Calculated properties

The (310) surface of La₂InGe₂ in P4/mbm, no. 127 was studied in r2SCAN+rVV10, where its work function φ equals 3.29 eV.

Within HSE06, Ca2OsH6 in Fm-3m is found to have a theoretical direct band gap of 4.00 eV.

Within r2SCAN, Sr₂MgRh₄Bi₃ in P4̄m2, no. 115 is found to have an E_f of -0.50 eV/atom.

Within r2SCAN, NiPd₃ in Pnnm, no. 58 is found to have a second-order elastic constant C44 of 66.9 GPa, a second-order elastic constant C55 of 64.9 GPa and a second-order elastic constant C66 of 43.0 GPa.

Cs₃CePu₂S₆ in C2/m, no. 12 was studied in r2SCAN+rVV10, where its formation energy relative to the convex hull equals 1 meV per atom, its cohesive energy equals 4.73 eV/atom, its ρ_calc equals 5.51 g/cc and its energy of formation including the spin-orbit interaction equals -2.002 eV/atom.

Ra₃CdO₄ in R3̄c, no. 167 was studied in r2SCAN, where its volume per atom equals 21.2 Å³ per atom.

Within r2SCAN, Na2Hg3S4 in Pbca (remark: has imaginary modes; without LO-TO splitting) is found to have a highest optical phonon frequency at Γ of 351 cm^-1.

LiFeSe₂ in P3m1, no. 156 was studied in r2SCANh, where its theoretical band gap equals 1.50 eV.

Within r2SCAN+rVV10, amorphous bismuth niobium oxide (Bi₀.₅₈Nb₀.₄₂O₁.₉₂) (remark: a learned potential made the glass) is found to have a harmonic specific heat at 100 K of 0.150 J g⁻¹ K⁻¹, a harmonic specific heat at 150 K of 0.207 J g⁻¹ K⁻¹, a harmonic specific heat at 200 K of 0.250 J g⁻¹ K⁻¹, a harmonic specific heat at 250 K of 0.281 J g⁻¹ K⁻¹, a harmonic specific heat at 300 K of 0.303 J g⁻¹ K⁻¹ and a harmonic specific heat at 400 K of 0.331 J g⁻¹ K⁻¹.

Within LDA, ordered Mg₀.₂₅Zn₀.₇₅O in Cm, no. 8 is found to have a theoretical direct gap Eg,dir of 1.282 eV. In experiments on Mg0.25Zn0.75O (alloy, P63mc), the band gap is 3.83 eV (film, optical absorption).

Within HSE06, Ga_Si at the C49-TiSi₂(010)/Si(001) interface (1.69×10¹⁴ per cm²) (remark: a nearly equal site gives another shift; an idealized interface; the same calculation in r2SCAN failed its lab check) is found to have an n-type Schottky barrier height of 0.75 eV and a ΦBp of 0.40 eV.

Within optPBE-vdW, Mg₂GeO₄ in Imma, no. 74 (remark: doubtful: it includes the strain energy of another functional's geometry) is found to have an E_f of -2.56 eV/atom.

The (001) surface of Hf₂GeSiAs₂ in P4̄m2, no. 115 (slab: large) was studied in BEEF-vdW, on RPBE's structures, where its E_ads(H) from BEEF-vdW equals -0.22 eV.

Within r2SCAN+rVV10, Cu₂SnTe₃ in Imm2, no. 44 is found to have a Cu 3d orbital occupancy per atom of 9.8, an occupied Cu 3d band center relative to the Fermi level of -2.69 eV, a Sn 5s orbital occupancy per atom of 1.5, an occupied Sn 5s band center relative to the Fermi level of -8.41 eV, a Sn 5p orbital occupancy per atom of 2.2 and a Te 5s orbital occupancy per atom of 1.8.

Within r2SCAN+rVV10, Pd₃PtAs₈ in P2₁, no. 4 is found to have a volume per atom of 18.3 Å³ per atom.

Within HSE06, Y2Ti2O7 in P21 is found to have a theoretical band gap of 4.74 eV.

MgB₄ in Pnma, no. 62 was studied in AMSET without the carriers' screening of phonons (r2SCAN's bands fitted to HSE06's, with spin-orbit coupling), where its ratio of POP to total scattering rate for electrons in the pristine crystal at T = 600 K equals 97 %, its n-type power factor anisotropy at 600 K (AMSET, best-axis peak over worst-axis value at the same doping) equals 8.4, its maximum n-type power factor along the best axis at 600 K (AMSET) equals 64.8 μW/(cm K²), its electrical conductivity σ calculated with AMSET for 10¹⁹ cm⁻³ electron doping at 600 K equals 37 S/cm and its electron drift mobility μ computed using AMSET at a carrier density of 10¹⁹ cm⁻³ and 600 K equals 23 cm² V⁻¹ s⁻¹.

Within r2SCAN+U, RaCr₂(P₂O₇)₂ in P1̄, no. 2 is found to have a max. atomic-sphere spin moment ms of 2.42 μ_B.

KAgAcScSe₄ in P2/m, no. 10 was studied in PBEsol (remark: doubtful), where its harmonic mean of the directional hole effective masses equals 0.378 m₀.

BaRh₄B₄ in P4₂/n, no. 86 was studied in r2SCAN, where its barium electric field gradient (Vzz) equals 16.5 ×10²¹ V/m², its barium electric field gradient (EFG) asymmetry parameter equals 0.00, its absolute value of eQV_zz/h at the barium nucleus equals 94.4 MHz, its highest-frequency Ba NQR line equals 47.2 MHz, its rhodium electric field gradient (Vzz) equals 2.77 ×10²¹ V/m² and its rhodium electric field gradient (EFG) asymmetry parameter equals 0.76.

Within r2SCAN, Ca₃Ni₄In₂ in C2/m, no. 12 is found to have a mean Ca Bader volume of 14.9 Å^3, a mean Ni Bader volume of 21.2 Å^3 and a mean In Bader volume of 26.8 Å^3.

Within r2SCAN + SOC, CB electrons in K2NiF4-type Rb₂CdCl₄ is found to have a maximum S²σ/τ at 300 K of 3.3 ×10¹⁰ W/(m K² s), a maximum S²σ/τ at 600 K of 10 ×10¹⁰ W/(m K² s) and a maximum S²σ/τ at 900 K of 18 ×10¹⁰ W/(m K² s).

Ti8CO4 in P-4m2 was studied in r2SCAN, where its E_f equals -1.88 eV/atom.

LuGaO₃ in P6₃cm, no. 185 was studied in r2SCAN, where its conduction-band effective mass equals 0.38 m₀.